DFT results

With PBEsol+DMFT, we obtain for HfTiWSi6 (space group P2, monoclinic) a coefficient of the T-linear term in the electronic heat capacity of 5.346 mJ/(mol K²).

Calculations on trigonal iridium ditelluride with r2SCAN with the coupling to phonons yield a r2SCAN Sommerfeld coefficient of 8.32 mJ/(mol K²). Experiment gives IrTe2 (C2/m) a Sommerfeld coefficient of 1.8 mJ/(mol K²) (at low temperatures, from the heat capacity, on a polycrystal).

Calculations on Mo3Pt3Co2 (space group Pmm2, orthorhombic) (shear strain of +3% between the [001] and [100] directions) with PBEsol+DMFT yield a coefficient of the T-linear term in the electronic heat capacity of 45.920 mJ/(mol K²).

With DFT-r2SCAN, we obtain for Sc2SnSb (space group Cmcm, orthorhombic) an E_above_hull of 23 meV/atom, a cohesion energy of 4.35 eV/atom, a total density of states (TDOS) at E_F of 0.38 per eV per atom, a γ_band of 3.52 mJ/(mol K²), a theoretical density of 5.56 g/cc and a spin-orbit-corrected formation energy per atom of -0.886 eV/atom.

With DFT-r2SCAN, we obtain for Ca2Ir3O8 (space group R-3m, rhombohedral) an E_above_hull of 56 meV/atom, a cohesion energy of 5.34 eV/atom, a total density of states (TDOS) at E_F of 0.23 per eV per atom, a γ_band of 7.0 mJ/(mol K²), a theoretical density of 7.69 g/cc and a spin-orbit-corrected formation energy per atom of -1.656 eV/atom.

Calculations on TaNiCo4 (space group F-43m, cubic) with PBEsol+DMFT yield a coefficient of the T-linear term in the electronic heat capacity of 69.60 mJ/(mol K²).

Calculations on glassy Sb0.43S0.57 with r2SCAN+rVV10 (remark: a learned potential made the glass) yield a vibrational entropy at room temperature of 4.55 k_B per atom and an E_ZPE of 31.1 meV/atom.

Calculations on BaRhZn2 (space group R3m, rhombohedral) with DFT-r2SCAN yield an E_above_hull of 15 meV/atom, a cohesion energy of 2.99 eV/atom, a total density of states (TDOS) at E_F of 0.46 per eV per atom, a γ_band of 4.28 mJ/(mol K²) and a theoretical density of 6.52 g/cc.

With DFT-r2SCAN, we obtain for V5W4Mn (space group P4/mmm) an E_above_hull of 26 meV/atom, a cohesion energy of 5.93 eV/atom, a total density of states (TDOS) at E_F of 0.66 per eV per atom, a γ_band of 15.5 mJ/(mol K²), a theoretical density of 12.2 g/cc and a spin-orbit-corrected formation energy per atom of -0.077 eV/atom.

With r2SCAN+rVV10, we obtain for BaPdS2 (space group Cmcm, orthorhombic) a Cv (T = 50 K) of 33.6 J/(mol K), a Cv (T = 100 K) of 61.6 J/(mol K), a Cv (T = 200 K) of 85.6 J/(mol K), a Cv (T = 298 K) of 92.8 J/(mol K), a Cv (T = 600 K) of 98.0 J/(mol K) and a Cv (T = 1000 K) of 99.2 J/(mol K).

With r2SCAN+rVV10, we obtain for CrTa3Se8 (space group P-6m2) an E_above_hull of 62 meV/atom, a cohesion energy of 5.03 eV/atom, a total density of states (TDOS) at E_F of 0.42 per eV per atom, a γ_band of 11.9 mJ/(mol K²) and a theoretical density of 7.81 g/cc.

With DFT-r2SCAN, we obtain for langasite-type La3Ga5ZrO14 an entropy of lattice vibrations at 50 K of 41 J/(mol K), an entropy of lattice vibrations at 100 K of 140 J/(mol K), an entropy of lattice vibrations at 200 K of 334 J/(mol K), an entropy of lattice vibrations at 298 K of 494 J/(mol K), an entropy of lattice vibrations at 600 K of 842 J/(mol K) and an entropy of lattice vibrations at 1000 K of 1122 J/(mol K).

With PBEsol+DMFT, we obtain for Pd2Co3In3 (space group P-62m) a coefficient of the T-linear term in the electronic heat capacity of 245.12 mJ/(mol K²).

With DFT-r2SCAN, we obtain for Fe3Sn2 with cobalt occupying 4 out of 12 iron sites and aluminum occupying 2 out of 8 tin sites (remark: it fails the test of stability) a relative volume of formation of -6.43 %, a heat of formation (ΔH_form) of -0.0453 eV/atom and an energy relative to competing phases of 0.1098 eV/atom.

Calculations on NiS2 (space group Fd-3m) with a learned potential, quasi-harmonic to first order, at constant pressure, on a structure that the potential relaxed and DFT didn't yield a MLIP-predicted specific heat at constant pressure at room temperature of 64.8 J/(mol K). When NiS2 (Pa-3) is measured, the heat capacity is 70.6 J/(mol K) (298 K).

Calculations on Hg4InBr (space group P-1, triclinic) with DFT-r2SCAN yield a cohesion energy of 1.14 eV/atom, a total density of states (TDOS) at E_F of 0.11 per eV per atom, a γ_band of 1.50 mJ/(mol K²), a theoretical density of 9.27 g/cc and a spin-orbit-corrected formation energy per atom of -0.187 eV/atom.

With r2SCAN+rVV10, we obtain for DyCo(CN)6·4H2O (space group Cmcm, orthorhombic) a Cv (T = 50 K) of 73 J/(mol K), a Cv (T = 100 K) of 169 J/(mol K), a Cv (T = 200 K) of 307 J/(mol K), a Cv (T = 298 K) of 385 J/(mol K), a Cv (T = 600 K) of 481 J/(mol K) and a Cv (T = 1000 K) of 541 J/(mol K).

Calculations on ordered Hf0.5Ti0.5Au (space group C2/m, monoclinic) (uniaxial strain ∥ [100]: +2.4%) with PBEsol+DMFT yield a coefficient of the T-linear term in the electronic heat capacity of 13.334 mJ/(mol K²).

With DFT-r2SCAN, we obtain for Ca3Ag9Al2 (space group Immm) an E_above_hull of 59 meV/atom, a cohesion energy of 3.00 eV/atom, a total density of states (TDOS) at E_F of 0.37 per eV per atom, a γ_band of 12.0 mJ/(mol K²) and a theoretical density of 6.47 g/cc.

Calculations on BiZnInS4 (space group Imma, orthorhombic) with DFT-r2SCAN yield an entropy of lattice vibrations at 50 K of 32.9 J/(mol K), an entropy of lattice vibrations at 100 K of 87.5 J/(mol K), an entropy of lattice vibrations at 200 K of 178.5 J/(mol K), an entropy of lattice vibrations at 298 K of 240.8 J/(mol K), an entropy of lattice vibrations at 600 K of 358.4 J/(mol K) and an entropy of lattice vibrations at 1000 K of 446.6 J/(mol K).

Calculations on baddeleyite-type hafnium oxide (HfO2) (P = 6 GPa) with DFT-r2SCAN yield a lowest optical-branch frequency at the BZ center (negative for an imaginary mode) of 140.1 1/cm, an α_V/3 (300 K) of 4.924 ×10⁻⁶ K⁻¹, a Gruneisen gamma at room temperature of 0.952, an isobaric heat capacity C_p at room temperature of 55.29 J/(mol K) and a S at 298.15 K of 52.32 J/(mol K). Experimentally, HfO2 (P21/c) at ambient pressure has a heat capacity of 60.3 J/(mol K) (298.15 K, evaluated compilation). Experimentally, HfO2 (monoclinic, P21/c) at ambient pressure has a linear thermal expansion coefficient of 6.5 10⁻⁶/K (273 to 673 K) and a standard entropy of 14.18 cal/(mol K) (298 K).

Calculations on AgPdSnS4 (space group Imma, orthorhombic) with DFT-r2SCAN yield an E_above_hull of 19 meV/atom, a cohesion energy of 3.52 eV/atom, a total density of states (TDOS) at E_F of 0.26 per eV per atom, a γ_band of 4.27 mJ/(mol K²), a theoretical density of 5.26 g/cc and a spin-orbit-corrected formation energy per atom of -0.364 eV/atom.

Calculations on HfRu2Sb (space group P4/mmm, tetragonal) with PBEsol+DMFT yield a coefficient of the T-linear term in the electronic heat capacity of 3.612 mJ/(mol K²).

Calculations on Na2Cd2F7 (space group Cmmm, orthorhombic) with DFT-r2SCAN yield an E_above_hull of 81 meV/atom, a cohesion energy of 3.31 eV/atom, a total density of states (TDOS) at E_F of 0.67 per eV per atom, a γ_band of 17.4 mJ/(mol K²) and a theoretical density of 4.27 g/cc.